Simulation summary

compound & symmetry & case & expt. & theory & remark & result \\
\hline
W2O2Te3Se4Cl8 & Cc & - & - & r2SCAN+U+rVV10 & - & hole effective density of states (Nv) at 300 K 1.3e+20 cm⁻³; separation of the two highest valence bands in the VBM spin channel 0.07 eV; energy separation between the spin-up and spin-down valence-band maxima 0.09 eV \\
tungsten(IV) selenide & P-6m2 & biaxially strained by +1.5% in the (0001) plane & WSe2 (monolayer, P63/mmc): hole mass 0.45 m_e (monolayer, temperature dependence of Shubnikov-de Haas oscillation amplitude) & GFN1-xTB (tight binding) & doubtful: it relaxed to a cell whose proportions differ from the given one's by over 8% & hole effective mass (harmonic mean over directions) 0.783 m₀; strain energy Es 5.223 meV/atom; half-trace of the in-plane stress tensor (compression negative) 2.800 GPa \\
Zn2NBr & Pna21 & (100)-oriented surface, thickness t = 12.4 Å & - & SOGGA & doubtful: it includes the strain energy of another functional's geometry & surface formation energy 0.68 J/m^2 \\
Nb4GeC2N & P-6m2 & - & - & r2SCAN & - & ε″ (interband, 0.5 eV) 72; ε″ (interband, 0.75 eV) 46; ε″ (interband, 1 eV) 44; ε″ (interband, 1.25 eV) 25; ε″ (interband, 1.5 eV) 19; ε″ (interband, 2 eV) 20 \\
C12H12N2O2S2 & P-1 & - & - & r2SCAN+rVV10 shifted to the HSE06 gap & - & optical absorption edge at 1 μm⁻¹ (direct transitions only) 4.13 eV; calculated onset–gap separation (E_onset − E_gap) 0.00 eV; optical absorption edge at 10 μm⁻¹ (direct transitions only) 4.13 eV; direct absorption coefficient at 589 nm 0.00 per μm; photovoltaic efficiency limit of a 0.5 μm film from direct optical transitions 0.0 % \\
glassy Se-S-Ge-Ga (26.9 at.% S, 13 at.% Ge and 8 at.% Ga, balance Se) & - & - & - & r2SCAN+D3 & a learned potential made the glass & formation energy per atom -0.164 eV per atom \\
MgIrGa4 & Pmma & - & - & r2SCAN & - & formation enthalpy -0.33 eV per atom \\
Cs2CdF4 & I4/mmm & - & - & LDA & doubtful: it includes the strain energy of another functional's geometry & formation enthalpy -2.66 eV per atom \\
AsS2 & C2/m & +2% uniaxial strain along [010] & - & GLLB-SC & - & hole effective mass (harmonic mean over directions) 0.451 m₀ \\
Cu2ZnIn2S5 & Cm & - & - & r2SCAN & - & isotropic average of the electronic dielectric tensor 8.13 \\
monoclinic HfO2 & P21/c & Lu on Hf's site next to Y on Hf's site & - & HSE06 & the host may rearrange around Lu_Hf–Y_Hf(+1) & charge-state transition level (+1/0) referenced to the VBM 0.30 eV; donor ionization energy (+1/0) 5.39 eV \\
CaTa3ON5 & P32 & - & - & HSE06 & - & calculated energy gap 3.07 eV \\
In2SbAlAs4 & R3m & - & - & PBEsol & without LO-TO splitting & highest phonon wavenumber at q = 0 (without LO–TO splitting) 329 1/cm \\
C6H15NO8 & P21 & (101)-oriented surface, terminated by H over 2 H (out of C2H3O5), CH, CH (out of CH2), N, H (out of 3 H), HO, H, O, 2 H (out of 3 H), 2 H, H (out of CH2), O, C2HO5 (out of C2H3O5) and C4H2, from the bulk band edges & - & HSE06 & - & E_vac − E_CBM -0.38 eV \\
SiC2N4 & Pn-3m & - & - & HSE06+BSE & - & exciton binding energy (lowest direct state) 2.045 eV; lowest bright exciton energy 4.236 eV; n_BSE(589 nm) 1.736 \\
Co(0001) on LaAlO3(11−20) (rhombohedral perovskite structure) & - & - & - & r2SCAN+rVV10 & this method failed a lab check: a work of adhesion's change between two substrates & separation work 1.37 J/m^2; Wad (capped at 2γ_metal) 1.37 J/m^2; contact angle (CA) 118 ° \\
Nd5AsS5 & C2/m & (20-1) surface & - & r2SCAN & - & surface formation energy 0.60 J/m^2 \\
Al7BN8 & Cm & - & - & r2SCAN & - & vibrational Helmholtz energy A_vib at 50 K 102 meV/atom; vibrational Helmholtz energy A_vib at 100 K 102 meV/atom; vibrational Helmholtz energy A_vib at 200 K 99 meV/atom; vibrational Helmholtz energy A_vib at 298 K 92 meV/atom; vibrational Helmholtz energy A_vib at 600 K 41 meV/atom; vibrational Helmholtz energy A_vib at 1000 K -77 meV/atom \\
Sm3Co6Sn5 & Immm & - & - & r2SCAN & - & elastic stiffness C11 174 GPa; elastic stiffness C12 57.4 GPa; elastic stiffness C13 71.4 GPa; elastic stiffness C22 135 GPa; elastic stiffness C23 55.4 GPa; elastic stiffness C33 155 GPa \\
ordered Ba2GeTe2.5Se1.5 & P1 & - & - & r2SCAN & - & shear modulus 13 GPa; elastic modulus 32 GPa \\
orthorhombic Ruddlesden–Popper La-4310 & Cmce & (131)-oriented surface & - & r2SCAN & - & WF 4.66 eV \\
ordered CdSe0.2Te0.8 & I-4 & +2.25% [110]/[001] shear strain & - & LDA & - & hole effective mass (harmonic mean over directions) 0.119 m₀ \\
MoIr & Pnma & -1% strain applied along the [001] axis & - & PBEsol & - & N(E) within ~0.4 eV of EF 0.765 states/eV per atom; strain energy Es 2.337 meV/atom; σ (uniaxial, tension positive) -4.707 GPa \\
CsNaSe & P4/nmm & electrons & - & r2SCAN + SOC & - & (S²σ/τ)_max at T = 300 K 4.6 ×10¹⁰ W/(m K² s); (S²σ/τ)_max at T = 600 K 15 ×10¹⁰ W/(m K² s); (S²σ/τ)_max at T = 900 K 26 ×10¹⁰ W/(m K² s) \\